Mg$_4$SSe$_2$Te (P-4m2)
functional: DFT-r2SCAN
elastic constant C13: 42.66 GPa
elastic constant C33: 56.99 GPa
elastic constant C44: 24.29 GPa
Poisson's ratio (Hill average): 0.344
longitudinal speed of sound in a polycrystal: 4.734 km/s
transverse speed of sound in a polycrystal: 2.310 km/s

BaZrN$_2$ (I-42d)
functional: DFT-PBEsol
elastic constant C13: 72.44 GPa
elastic constant C33: 74.96 GPa
elastic constant C44: 37.15 GPa
Poisson's ratio (Hill average): 0.353
longitudinal speed of sound in a polycrystal: 4.660 km/s
transverse speed of sound in a polycrystal: 2.220 km/s

ScMn$_2$Ga$_4$ (I4/mmm)
functional: DFT-r2SCAN
elastic constant C13: 20.93 GPa
elastic constant C33: 143.4 GPa
elastic constant C44: 40.76 GPa
largest spin moment on one atom: 3.343 μB
Poisson's ratio (Hill average): 0.199
longitudinal speed of sound in a polycrystal: 4.748 km/s

Fe$_3$Pt (I4/mmm)
functional: DFT-PBEsol
elastic constant C13: 155.8 GPa
elastic constant C33: 199.0 GPa
elastic constant C44: 75.65 GPa
largest spin moment on one atom: 2.665 μB
Poisson's ratio (Hill average): 0.391
expt.: Fe3Pt (ordered fcc, Pm-3m): ordered moment = 2.7 μB (for Fe)

ScAgSSe (R3m)
functional: DFT-PBEsol
elastic constant C13: 60.81 GPa
elastic constant C33: 145.8 GPa
elastic constant C44: 13.31 GPa
Poisson's ratio (Hill average): 0.372
longitudinal speed of sound in a polycrystal: 4.448 km/s
transverse speed of sound in a polycrystal: 2.010 km/s

magnesium metasilicate (R3c)
functional: N12
elastic constant C13: 116.3 GPa
elastic constant C33: 405.8 GPa
elastic constant C44: 144.0 GPa
Poisson's ratio (Hill average): 0.235
longitudinal speed of sound in a polycrystal: 10.48 km/s
transverse speed of sound in a polycrystal: 6.164 km/s
expt.: MgSiO3 (Pbca): Poisson's ratio = 0.215 (295 K, Voigt-Reuss-Hill average of measured elastic constants); MgSiO3 (perovskite, Pnma): longitudinal speed of sound = 10.94 km/s (298 K), transverse speed of sound = 6.69 km/s (298 K)

D022 WNi$_3$
functional: DFT-PBEsol
elastic constant C13: 216.7 GPa
elastic constant C33: 388.3 GPa
elastic constant C44: 160.1 GPa
Drude plasma energy (mean over directions): 4.257 eV
Drude plasma energy (in the basal plane): 4.878 eV
Drude plasma energy (along c): 2.605 eV

CoCu$_8$ (I4/mmm)
functional: DFT-PBEsol
elastic constant C13: 151.7 GPa
elastic constant C33: 213.0 GPa
elastic constant C44: 103.3 GPa
largest spin moment on one atom: 1.077 μB
Poisson's ratio (Hill average): 0.337
longitudinal speed of sound in a polycrystal: 5.241 km/s